Calculations on Ba3CoNb2O9 (space group P-3m1) with r²SCAN yield a spin polarisation near the Fermi level of -100 % and a largest local magnetic moment (spin contribution) of 2.692 Bohr magnetons. When Ba3CoNb2O9 (P-3m1) is measured, the ordered moment is 1.02 μB (for Co, 0.244 K, neutron powder diffraction).

Calculations on TiFe2Al (space group P4/mmm, no. 123) with r²SCAN (remark: doubtful: the average over energy may be far from the value at the Fermi level itself, and can even change the other way) yield a spin polarisation near the Fermi level of -69.52 %.

Calculations on the (111) surface of PuGe3 (space group Pm-3m) (9.7 Å film) with GGA-PBEsol (remark: not the ground state) yield a spin polarisation near the Fermi level of 68.46 % and a largest local magnetic moment (spin contribution) of 4.785 Bohr magnetons.

With vdW-DF2, we obtain for InTiAl2Sb4 (space group I-4, no. 82) a spin polarisation near the Fermi level of 93.44 % and a largest local magnetic moment (spin contribution) of 0.796 Bohr magnetons.